Formula; Space group; experimental value; Method; Atomic volume [Å3/atom]
CsCaBi; No. 129; -; DFT-HSE06; 45.8
cubic GeS; No. 225; GeS (Pnma): volume = 20.54 Å³/atom (diffraction); DFT-r2SCAN; 19.6